{"compound": "rhombohedral Am4 O14 Ti1 Zr3", "space_group": "#166", "method": "r2SCAN meta-GGA", "energy above hull [meV/atom]": 5, "cohesive energy [eV/atom]": 6.71, "density [g/cm³]": 8.55, "formation energy with spin-orbit coupling [eV/atom]": -3.518}
{"compound": "orthorhombic Ag4 Mg1 Ni2 Pd2", "space_group": "#71", "method": "EAM (force field)", "transverse speed of sound in a polycrystal [km/s]": 1.966, "elastic Debye temperature [K]": 262.0}
{"compound": "orthorhombic Al2 Sr3 Zn3", "space_group": "#63", "method": "r2SCAN meta-GGA", "states at the Fermi level [per eV per atom]": 0.49}
{"compound": "tetragonal Au3 Ba2 Bi4 Mg1", "space_group": "#115", "method": "r2SCAN+rVV10", "energy of formation [eV per atom]": -0.60}
{"compound": "monoclinic S6 Sr5 Y1", "space_group": "#12", "method": "r2SCAN+rVV10", "elastic constant (C44) [GPa]": 52.2, "elastic constant (C55) [GPa]": 51.9, "elastic constant (C66) [GPa]": 40.9, "elastic constant (C15) [GPa]": -15.5, "elastic constant (C25) [GPa]": 16.4, "elastic constant (C35) [GPa]": 0.2}
{"compound": "monoclinic Al4 Be1 Sb4 Te4 Zn3", "space_group": "#6", "method": "r2SCAN+rVV10", "energy of formation [eV per atom]": -0.36}
{"compound": "C4H11B10ClNO3Re", "space_group": "P1", "method": "r2SCAN+rVV10", "nearest neighbours (H–C) [Å]": 1.08, "nearest neighbours (C–O) [Å]": 1.13, "nearest neighbours (N–O) [Å]": 1.15, "nearest neighbours (H–B) [Å]": 1.18, "nearest neighbours (B–B) [Å]": 1.73, "nearest neighbours (N–Re) [Å]": 1.80}
{"compound": "cubic Rh1 Si2", "space_group": "#225", "method": "HISS", "lowest optical phonon at the zone centre (negative if imaginary) [cm⁻¹]": 295.2}
{"compound": "tetragonal Ga1 Mg5 Pd1", "space_group": "#123", "method": "BLYP", "density of states within about 0.2 eV of the Fermi level [states/eV per atom]": 0.349}
{"compound": "tin(100) bonded to thorium dioxide (111)", "method": "r2SCAN+rVV10", "spacing [Å]": 2.62}
{"compound": "ZB indium phosphide", "lab value": "C44 = 46 GPa", "method": "revPBE", "elastic constant C33 [GPa]": 82.8, "elastic constant C44 [GPa]": 40.4, "elastic constant C66 [GPa]": 40.4}
{"compound": "monoclinic Cd1 Cl6 Mn2", "space_group": "#12", "method": "r2SCAN+U+rVV10 shifted to the HSE06 gap", "refractive index at long wavelengths": 1.82, "electronic permittivity": 3.33, "refractive index at 589 nm": 1.85, "birefringence at long wavelengths": 0.048, "birefringence at 589 nm": 0.052, "Abbe number": 40}